r2SCAN predicts that shandite (Ni3Pb2S2) has a volume of 17.8 Å³ per atom. When Ni3Pb2S2 (R-3m) is measured, the volume is 17.51 Å³/atom (diffraction).